When DyNiGa4 (Cmcm, #63) is calculated with r2SCAN, the bulk modulus is 100 GPa.
We ran r2SCAN on BaCa4Au4 (P42/n, #86) and found that its states at Fermi level with spin-orbit coupling is 0.69 per eV per atom.
When distrontium germanide (Fm-3m, #225) is calculated with r2SCAN, the isochoric specific heat at 298 K is 0.295 J/(g K).
When Ta2Se3 (P21/m) (+1.5% biaxial strain in the (100) plane) is calculated with PBEsol, the calculated band gap is 0.00 eV.
When a neutral Pb antisite on the Ti site in Ba3Ti2PbO9 (P-3m1, #164) (30-atom supercell, elemental reference states) is calculated with PBEsol, the defect formation energy is 7.70 eV.
We ran r²SCAN+U on tokyoite (Ba2MnV2O8(OH)) and found that its electrons per atom (filled shells, O 2p) is 5.0, its band centre from the valence band top (filled shells, O 2p) is -2.96 eV, its electrons per atom (filled shells, H 1s) is 0.3 and its band centre from the valence band top (filled shells, H 1s) is -7.09 eV.
When the neutral B interstitial in BaRuRhP2 (I-4m2, #119) (25-atom supercell, elemental reference states) is calculated with LDA (remark: doubtful: it includes the strain energy of another functional's geometry), the defect formation energy is 0.93 eV.
When In2Sc2AlN5 (R3m, #160) is calculated with r2SCAN, the lowest optical phonon at the zone centre (negative if imaginary) is 95.23 cm⁻¹.
When rubidium bichromate (P-1, #2) is calculated with r2SCAN, the volume is 17.8 Å³/atom. When it is measured, the volume is 17.71 Å³/atom (293 K, diffraction).
We ran PBEsol on ScV2 (P6/mmm) (+3% biaxial strain in the (0001) plane) and found that its lowest optical phonon at the zone centre (negative if imaginary) is 86.68 cm⁻¹.
When Zr6PtGa (Pm-3, #200) is calculated with r2SCAN, the nearest neighbours (Zr–Zr) is 2.69 Å, the nearest neighbours (Zr–Pt) is 3.04 Å and the nearest neighbours (Zr–Ga) is 3.06 Å.
When TiTaMoRu (P4mm) is calculated with r2SCAN, the field gradient's asymmetry (Mo) is 0.00, the quadrupole coupling size (Mo) is 3.06 MHz, the highest NQR line (Mo) is 0.918 MHz, the field gradient Vzz (Ru) is -5.60 ×10²¹ V/m², the field gradient's asymmetry (Ru) is 0.00 and the quadrupole coupling size (Ru) is 62.3 MHz.
We ran r²SCAN+rVV10 on AgAuTe2 (C2/m, #12) and found that its mean Bader charge (Ag) is 0.12 e, its mean Bader charge (Au) is -0.19 e and its mean Bader charge (Te) is 0.04 e.
We ran r²SCAN with spin–orbit coupling on mobile electrons in InAlSeS2 (Cmc21, #36) and found that its Seebeck coefficient at 900 K (doping 1e+18 per cm³) is -572 μV/K, its Seebeck coefficient at 900 K (doping 1e+19 per cm³) is -378 μV/K, its Seebeck coefficient at 900 K (doping 1e+20 per cm³) is -216 μV/K and its Seebeck coefficient at 900 K (doping 1e+21 per cm³) is -112 μV/K.
When MgSc5CuNi5 (Cm, #8) is calculated with PBEsol, the density of states within about 0.4 eV of the Fermi level is 0.647 states/eV per atom and the energy of mixing from MgSc5Cu6 and MgSc5Ni6 in the Immm structure is 0.235 meV/atom.
We ran r2SCAN on Ca2Pd3Sb2 (C2/m, #12) and found that its mean Bader basin volume (Ca) is 14.1 Å³, its mean Bader basin volume (Pd) is 22.8 Å³ and its mean Bader basin volume (Sb) is 27.9 Å³.